formula, symmetry, case, theory, remark, result, experiment
Ra2YRuO6, Fm-3m, -, r2SCAN, -, calculated energy band gap 0.98 eV, -
ScCoGa, P-62m, -, r²SCAN with spin–orbit coupling, -, orbital contribution to the Sc magnetic moment with spins oriented along the c axis -0.003 μ_B; m_orb(Sc) for M ∥ a -0.003 μ_B, -
stibnite (antimony trisulfide), -, "substitutional Cl on the S site, 4c position, (x, y, z) = (0.38, 0.25, 0.56)", r²SCAN+rVV10 with HSE06 band edges, -, "ZPL for capture of a valence-band hole (initial charge state -1) 1.09 eV; d_FC (hole capture, initial charge state -1) 0.71 eV; mean phonon energy ħω for hole capture at q = -1 11 meV; lower bound on the Huang–Rhys factor S for hole capture in charge state -1 62.6; crossing-point barrier for nonradiative multiphonon hole capture by the center in charge state -1 0.05 eV", -
monoclinic Ni4AlSi, C2/m, -, r2SCAN, -, 450 nm reflectance 40 %; 550 nm reflectance 50 %; 633 nm reflectance 57 %; 650 nm reflectance 58 %, -
monoclinic Mg2MnTaN4, P2/m, -, r2SCAN, has imaginary modes, frequency of the most unstable phonon mode -75 cm-1; upper limit of the phonon spectrum 734 cm-1, -
orthorhombic NaTiF4, Pbcn, -, r²SCAN+U, -, vib. free energy (50 K) 51 meV atom⁻¹; vib. free energy (100 K) 48 meV atom⁻¹; vib. free energy (200 K) 36 meV atom⁻¹; vib. free energy (298 K) 15 meV atom⁻¹; vib. free energy (600 K) -89 meV atom⁻¹; vib. free energy (1000 K) -285 meV atom⁻¹, -
LaOI/GeI2 heterobilayer, -, -, HSE06 with r²SCAN's spin-orbit shift, -, calculated band gap of GeI2 2.66 eV; calculated band gap of LaOI 4.50 eV, -
monoclinic Cu2CdSnSe2S2, C2, -, HSE06, -, formation energy per atom -0.52 eV atom⁻¹, -
TaRh3 on ZnO (10-10), -, -, r²SCAN with HSE06 band edges, this method failed its lab check, electron barrier height 0.02 eV; hole barrier height 2.48 eV, -
triclinic CoPO3F·3H2O, P-1, -, r²SCAN+U+rVV10, -, K_0 46 GPa, -
monoclinic Ta7Mo, C2/m, -, r2SCAN, -, unscreened plasma frequency 6.43 eV; √⟨v_F²⟩ 5.27 ×10⁵ m/s; electrical resistivity times electron MFP 6.65 ×10⁻¹⁶ Ω m²; lowest plasma frequency ω_p 5.46 eV; highest plasma frequency ω_p in any direction 7.60 eV; resistivity × MFP along the best axis 4.75 ×10⁻¹⁶ Ω m², -
trigonal TiSi2 (titanium disilicide), P3212, "substitutional As on the Ti site, substituted fraction x = 1/9", PBEsol, -, energy of substitution 3.87 eV, -
monoclinic Sr2CuPtO6, P21/c, -, r²SCAN+U, -, atomic volume 12.3 A^3/atom, -
cubic diamond (carbon), -, substitutional B neighboring substitutional P, r2SCAN, -, lowest energy found at a separation of 2.52 Å relative to the nearest-neighbor pair (charge state 0) -0.27 eV; lowest energy found at a separation of 2.95 Å relative to the nearest-neighbor pair (charge state 0) -0.04 eV; lowest energy found at a separation of 3.56 Å relative to the nearest-neighbor pair (charge state 0) 0.13 eV, -
orthorhombic Er6Ni2Sn, Immm, -, r2SCAN, -, atomic volume 24.4 A^3/atom, -
tetragonal K2CaZr(C2O4)4·8H2O, I-4, -, HSE06, -, calculated energy band gap 4.91 eV, -
rhombohedral BaAu4In2Al, R-3m, -, r2SCAN, -, calculated energy band gap 0.00 eV, -
rhombohedral AuIrS2, R-3m, -, PET-OMAD-S+D3(BJ) (machine-learned potential), -, formation energy per atom -0.37 eV atom⁻¹, -
Zn on InAs (100), -, -, r²SCAN with HSE06 band edges, this method failed a lab check: a barrier's change between two contacts on one III–V crystal; this method failed a lab check: a barrier's change between two nitrides or other such compounds on Si or Ge, electron barrier height -0.396 eV; hole barrier height 0.645 eV, -
monoclinic Sr(H2PO2)2 (strontium hypophosphite), C2/c, "(110) facet, terminated by H over half a plane of O and P", r²SCAN+rVV10, -, displacement of surface hydrogen atoms away from the middle of the slab 0.28 Å, -
orthorhombic La3BC3, Cmcm, -, r2SCAN, -, K_0 94 GPa, -
hexagonal W4SeS7, P63mc, -, r2SCAN, -, magnetization M 0.00 μ_B/atom, -
rhombohedral Ti2Fe3Sb2, R3m, -, r2SCAN, -, formation energy per atom -0.22 eV atom⁻¹, -
EuIr2Si2, I4/mmm, -, vdW-DF3-opt2, -, formation energy per atom -0.98 eV atom⁻¹, -
β-beryllium oxide, -, +4.5% axial strain along [100] at fixed cross-section, r²SCAN+D3(BJ), -, calculated energy band gap 7.79 eV, "unstrained BeO (wurtzite, P63mc): band gap 10.6 eV"
orthorhombic SrCoIn, Pnma, same cell size and shape as SrIrIn, HSE06, -, calculated energy band gap 0.00 eV, -
hexagonal Y3RhIn5, P-62m, "In_Rh–Rh_In double antisite, charge: 0", r2SCAN, -, formation energy of a close antisite pair 0.84 eV, -
Ba4B8TeO19, Cc, -, r2SCAN, -, shortest B–O bond length 1.37 Å; shortest Te–O bond length 1.88 Å; shortest Ba–O bond length 2.64 Å, -
rhombohedral Sn3NO4F3, R3, under 5 GPa, HSE06, -, min. optical phonon freq. at Γ (imag. as negative) 46.79 cm-1, -
monoclinic Ti2V3C4 (001), C2/m, 12.7 Å slab, HSE06, -, DOS within ~0.2 eV of E_F 0.370 states/eV per atom, -
orthorhombic Si2(CN2)N2, Aea2, holes in the valence band, r²SCAN with spin–orbit coupling, -, S at carrier concentration 1e+18 cm⁻³ and T = 600 K 816 μV K⁻¹; S at carrier concentration 1e+19 cm⁻³ and T = 600 K 618 μV K⁻¹; S at carrier concentration 1e+20 cm⁻³ and T = 600 K 420 μV K⁻¹; S at carrier concentration 1e+21 cm⁻³ and T = 600 K 229 μV K⁻¹, -
tetragonal KTlRuF6, I-4m2, -, r²SCAN shifted to the HSE06 gap, -, refractive index in the long-wavelength limit 1.65; electronic part of the relative permittivity (ε_el) 2.73; n(589 nm) 1.68; long-wavelength Δn 0.027; 589 nm birefringence 0.027; direct absorption onset at α = 1 μm⁻¹ 2.59 eV, -